Simulation summary

V2CrC2 in Cmcm by r²SCAN → volume 9.4 Å³/atom
magnesium zinc oxide MgZnO2 in I41/amd by HSE06 → volume 9.5 Å³/atom
Tl2C15F2 in P1 by r²SCAN+rVV10 → volume 12.0 Å³/atom
NaNCO in R3m, +2% biaxial strain in the (11-20) plane by AM05 → volume 15.2 Å³/atom [experiment: unstrained NaNCO (R3m): volume 13.93 Å³/atom (diffraction)]
intermetallic PtCuAl3 in P3m1 by SevenNet-0 (machine-learned potential) → volume 15.7 Å³/atom
CaZn2Sb2 in P-3m1, -1.5% biaxial strain in the (0001) plane by SevenNet-l3i5 (machine-learned potential) → volume 25.8 Å³/atom [experiment: unstrained CaZn2Sb2 (P-3m1): volume 25.50 Å³/atom (diffraction)]
Al2BAs3 in I-4m2 by LDA → volume 19.2 Å³/atom
sodium zinc phosphide NaZnP in P4/nmm by PET-OMAD-S (machine-learned potential) → volume 18.4 Å³/atom
B2 TiOs in Pm-3m by r²SCAN → volume 14.7 Å³/atom [experiment: volume 14.47 Å³/atom (diffraction)]
CaSi2H4I2 in C2/m by rev-vdW-DF2 → volume 21.4 Å³/atom
Na3YZnS4 in R3m by r²SCAN+rVV10 → volume 21.0 Å³/atom
LuGeSi in I41/amd by PBE → volume 19.4 Å³/atom
Ba3IrC in Immm by r²SCAN+rVV10 → volume 39.1 Å³/atom
BeZnSeTe in P3m1 by PBEsol → volume 22.2 Å³/atom
CaYPS in P4/mmm by r²SCAN → volume 23.0 Å³/atom
Al3InSb2As2 in Pmm2 by PBE+D3 → volume 27.8 Å³/atom
Li2CuSb in F-43m by PBEsol → volume 15.2 Å³/atom
rock-salt HfN in Fm-3m, at 3 GPa by PBEsol → volume 11.3 Å³/atom [experiment: HfN (Fm-3m) at ambient pressure: volume 11.53 Å³/atom (diffraction)]
CoNiTi2O6 in R3, +2.4% uniaxial strain along [0001] by r²SCAN (remark: not the ground state) → volume 10.2 Å³/atom
KAsF6 in R-3 by r²SCAN → volume 13.8 Å³/atom [experiment: volume 14.17 Å³/atom (291 K, diffraction)]
HgWO4 in C2/c by PBEsol → volume 13.6 Å³/atom [experiment: volume 13.47 Å³/atom (295 K, diffraction)]
potassium manganese tungsten bromide KMnWBr6 in P2221 by r²SCAN+U+rVV10 → volume 31.9 Å³/atom
LuCo5 in P6/mmm by r²SCAN → volume 13.4 Å³/atom
Hg2Pd3NbSe6 in P-3m1 by r²SCAN → volume 22.1 Å³/atom
lime (CaO) by PBEsol → volume 13.6 Å³/atom [experiment: volume 13.95 Å³/atom (298 K, diffraction)]
rubidium potassium copper phosphide RbK2Cu3P2 in R-3m by r²SCAN → volume 23.7 Å³/atom
calcium nitride Ca2N in R-3m by PBE → volume 23.7 Å³/atom [experiment: volume 24.02 Å³/atom (298 K, diffraction)]
barium silver titanium sulfide BaAg2TiS4 in I-42m by r²SCAN+rVV10 → volume 23.6 Å³/atom
RhSbS in Pmn21 by r²SCAN+rVV10 → volume 19.1 Å³/atom
potassium silver vanadium sulfide KAg2VS4 in P2 by r²SCAN+rVV10 → volume 26.0 Å³/atom
intermetallic Hf2Nb3Co5 in R-3m by r²SCAN → volume 15.1 Å³/atom
lead zirconium oxide PbZrO3 in Amm2 by r²SCAN → volume 14.7 Å³/atom [experiment: volume 14.36 Å³/atom (diffraction)]